Simulation summary

We ran HSE06 on MnVP2O7 (space group C2) and found that its largest magnitude of the magnetisation integrated over one Mn-centred atomic sphere is 4.28 μB and its largest magnitude of the magnetisation integrated over one V-centred atomic sphere is 2.28 μB.
We ran HSE06 on Ca1 Cr1 Mg1 Na1 O12 Si4 (space group C2, #5) and found that its largest magnitude of the magnetisation integrated over one Cr-centred atomic sphere is 2.47 μB.
When Cl8 Na6 Ni1 (space group Fm-3m, #225) is calculated with HSE06, the largest magnitude of the magnetisation integrated over one Ni-centred atomic sphere is 1.71 μB.
When MgV6O15 (space group Cm) is calculated with HSE06, the largest magnitude of the magnetisation integrated over one V-centred atomic sphere is 0.66 μB.
When F5 O1 Ti2 (space group P3221, #154) is calculated with HSE06, the largest magnitude of the magnetisation integrated over one Ti-centred atomic sphere is 0.38 μB and the largest magnitude of the magnetisation integrated over one O-centred atomic sphere is 0.14 μB.
We ran HSE06 on WICl3 (space group C2/c) and found that its largest magnitude of the magnetisation integrated over one W-centred atomic sphere is 1.16 μB.
When Br2 F1 Ti1 (space group Immm, #71) is calculated with HSE06, the largest magnitude of the magnetisation integrated over one Ti-centred atomic sphere is 0.68 μB.
When Cl6 Li3 Mn1 (space group P21/c, #14) is calculated with HSE06, the largest magnitude of the magnetisation integrated over one Mn-centred atomic sphere is 3.75 μB.
When K3V(PO4)2 (space group P-3m1) is calculated with HSE06, the largest magnitude of the magnetisation integrated over one V-centred atomic sphere is 1.58 μB.
We ran HSE06 on FeCrO3 (space group R-3) and found that its largest magnitude of the magnetisation integrated over one Fe-centred atomic sphere is 3.96 μB, its largest magnitude of the magnetisation integrated over one Cr-centred atomic sphere is 2.39 μB and its largest magnitude of the magnetisation integrated over one O-centred atomic sphere is 0.19 μB.
We ran HSE06 on K2 Pd1 S4 V1 (space group Fddd, #70) and found that its largest magnitude of the magnetisation integrated over one Pd-centred atomic sphere is 0.39 μB.
We ran HSE06 on Ba3 Co1 O4 (space group C2/c, #15) and found that its largest magnitude of the magnetisation integrated over one Co-centred atomic sphere is 2.37 μB and its largest magnitude of the magnetisation integrated over one O-centred atomic sphere is 0.15 μB.
We ran HSE06 on K2 Mo1 Na1 O4 (space group I-4, #82) and found that its largest magnitude of the magnetisation integrated over one Mo-centred atomic sphere is 0.39 μB.
When B2 O6 Rh1 Sr1 (space group R-3, #148) is calculated with HSE06, the largest magnitude of the magnetisation integrated over one Rh-centred atomic sphere is 0.61 μB.
Experimentally, TlMnF3 (Pm-3m) has an ordered moment of 4.9 μB (for Mn, neutron powder diffraction). When cubic perovskite TlMnF3 is calculated with HSE06, the largest magnitude of the magnetisation integrated over one Mn-centred atomic sphere is 4.27 μB.
When Ni1 O6 Sc1 Te1 (space group P42nm, #102) is calculated with HSE06, the largest magnitude of the magnetisation integrated over one Ni-centred atomic sphere is 0.96 μB.
We ran HSE06 on CoMnCrO4 (space group P4122) and found that its largest magnitude of the magnetisation integrated over one Mn-centred atomic sphere is 4.00 μB and its largest magnitude of the magnetisation integrated over one Cr-centred atomic sphere is 2.48 μB.
When Ag2 Ni2 O6 Pt1 (space group C2/m, #12) is calculated with HSE06, the largest magnitude of the magnetisation integrated over one Ni-centred atomic sphere is 1.44 μB, the largest magnitude of the magnetisation integrated over one Ag-centred atomic sphere is 0.18 μB and the largest magnitude of the magnetisation integrated over one O-centred atomic sphere is 0.10 μB.
When NaFe(AsO4)F (space group C2/c) is calculated with HSE06, the largest magnitude of the magnetisation integrated over one Fe-centred atomic sphere is 4.08 μB.
We ran HSE06 on F3 Nb2 O2 (space group C2/c, #15) and found that its largest magnitude of the magnetisation integrated over one Nb-centred atomic sphere is 0.21 μB.
When Mn1 O4 Pt1 (space group I41md, #109) is calculated with HSE06, the largest magnitude of the magnetisation integrated over one Mn-centred atomic sphere is 2.58 μB.
We ran HSE06 on Sr2Mn3O8 (space group C2/m) and found that its largest magnitude of the magnetisation integrated over one Mn-centred atomic sphere is 2.65 μB.
We ran HSE06 on K1 Mn1 O5 Y2 (space group Immm, #71) and found that its largest magnitude of the magnetisation integrated over one Mn-centred atomic sphere is 3.19 μB.
We ran HSE06 on Br4 F2 Ir1 K2 (space group C2/m, #12) and found that its largest magnitude of the magnetisation integrated over one Ir-centred atomic sphere is 0.49 μB.
When Cu1 F8 K2 Pb1 (space group P-1, #2) is calculated with HSE06, the largest magnitude of the magnetisation integrated over one Cu-centred atomic sphere is 0.79 μB.
We ran HSE06 on Ag3 F7 Ni2 (space group I4/mmm, #139) and found that its largest magnitude of the magnetisation integrated over one Ni-centred atomic sphere is 1.74 μB.
When Ag2 F9 Fe1 Rb3 (space group P-3m1, #164) is calculated with HSE06, the largest magnitude of the magnetisation integrated over one Fe-centred atomic sphere is 4.09 μB, the largest magnitude of the magnetisation integrated over one Ag-centred atomic sphere is 0.28 μB and the largest magnitude of the magnetisation integrated over one F-centred atomic sphere is 0.11 μB.
When C17H11Cl2CuN3 (space group P-1, #2) is calculated with HSE06, the largest magnitude of the magnetisation integrated over one Cu-centred atomic sphere is 0.72 μB.
We ran HSE06 on LiNiAsO4 (space group Pnma) and found that its largest magnitude of the magnetisation integrated over one Ni-centred atomic sphere is 1.73 μB.
We ran HSE06 on C3 Cs1 N3 Re1 (space group Fm-3m, #225) and found that its largest magnitude of the magnetisation integrated over one Re-centred atomic sphere is 0.69 μB.
We ran HSE06 on ZrV(PO4)2 (space group C2/m) and found that its largest magnitude of the magnetisation integrated over one V-centred atomic sphere is 2.23 μB.
We ran HSE06 on Cr2 Mo1 O8 Pa1 (space group C2, #5) and found that its largest magnitude of the magnetisation integrated over one Cr-centred atomic sphere is 2.43 μB and its largest magnitude of the magnetisation integrated over one Mo-centred atomic sphere is 0.62 μB.